PET-OMAD-S (machine-learned potential) predicts that SrNaSb (space group F-43m) (remark: without LO-TO splitting) has a highest-frequency Γ mode without LO–TO splitting of 138 cm-1. r2SCAN meta-GGA predicts that Pt2AcSi2 (space group P4/nmm) has a Drude plasma frequency of 4.59 eV, a r.m.s. Fermi speed of 5.50 ×10⁵ m/s, a resistivity–mean free path product (ρλ) of 13.7 ×10⁻¹⁶ Ω m², a lowest plasma frequency ωp of 2.13 eV, a maximum Drude plasma frequency of 5.41 eV and a ρλ along the most favorable axis of 9.90 ×10⁻¹⁶ Ω m². r2SCAN meta-GGA predicts that Mo3B4 (space group Immm) has a wavenumber of the lowest-lying optical phonon at the Brillouin zone centre (negative if imaginary) of 84.76 cm-1. r²SCAN with HSE06 band edges gives a substitutional carbon impurity at the oxygen site (C_{O}) in TaSnO3 (space group C2) (4c site (0.14, 0.03, 0.33)) a transition level ε(2+/1+) measured from the VBM of 0.06 eV, a transition level ε(2+/1+) measured down from the CBM of 0.00 eV, a transition level ε(1+/0) measured from the VBM of 0.06 eV and a transition level ε(1+/0) measured down from the CBM of 0.00 eV. r2SCAN meta-GGA predicts that the (101) MoTaN surface (space group P4/nmm) (Ta termination above MoN) has a surface energy of 3.4 J/m^2. r2SCAN meta-GGA predicts that IrCuCa3O6 (space group C2/c) (T/K = 600) has a κL along a of 2.1 W/mK, a κph ∥ b of 1.3 W/mK and a c-axis phonon thermal conductivity kph of 2.0 W/mK. r²SCAN+U predicts that TlWP2O8 (space group P-1) has a hole mass 23° off the (010) normal of 2.9 m0, an effective mass of holes at 4° to the a-axis of 10 m0 and a hole effective mass at 5° from the c* axis of 43 m0. r²SCAN+rVV10 gives an isolated Pd solute atom in zincblende HgTe (remark: it replaces Hg; with a chemical potential of -0.32 eV for the replaced atom) an enthalpy of solution from the pure element of 0.34 eV. r²SCAN+rVV10 predicts that Rb4ZnBi2 (space group R-3m) has an E_above_hull of 10 meV per atom, a cohesive energy of 1.90 eV/atom, a crystallographic density Dx of 4.04 g/cm³ and an E_form (SOC) of -0.453 eV/atom. r2SCAN meta-GGA gives Ca2Co7P4 (space group Pmn21) a magnetic moment per atom of 0.0 μB/atom. r²SCAN+U gives Ni4Mo4O19 (space group P1) an elastic tensor component C24 of -1.2 GPa, an elastic tensor component C25 of 8.7 GPa, an elastic tensor component C26 of 17.0 GPa, an elastic tensor component C34 of -4.0 GPa, an elastic tensor component C35 of 7.4 GPa and an elastic tensor component C36 of 0.3 GPa. r2SCAN meta-GGA gives IrNi2 (space group Immm) a crystallographic density Dx of 14.28 g/cm³, an energy above the convex hull of competing phases of 33 meV per atom, a cohesive energy of 5.46 eV/atom and a total density of states (TDOS) at EF of 0.84 per eV per atom. HSE06 hybrid DFT gives n-type carriers in Rb3ErP2O8 (space group P-3m1) a peak relaxation-time-normalized power factor at room temperature of 2.8 ×10¹⁰ W/(m K² s), a peak relaxation-time-normalized power factor at 600 K of 7.8 ×10¹⁰ W/(m K² s) and a peak relaxation-time-normalized power factor at 900 K of 14 ×10¹⁰ W/(m K² s). r2SCAN meta-GGA gives Mo2La2O9 (space group P1) (remark: signs depend on the cell's orientation) a r52 of 1.61 pm/V, a r41 of 1.60 pm/V, a r23 of 1.55 pm/V, a r21 of -1.39 pm/V, a r12 of 1.26 pm/V and a r63 of 1.08 pm/V. r2SCAN meta-GGA gives monoclinic LaPO4 a cell volume per atom of 13 Å³ per atom. In experiments on it, the volume is 12.79 Å³/atom (diffraction). HSE06+D3 gives CS2 (space group P42/mnm) an average electron effective mass of 1.55 m0.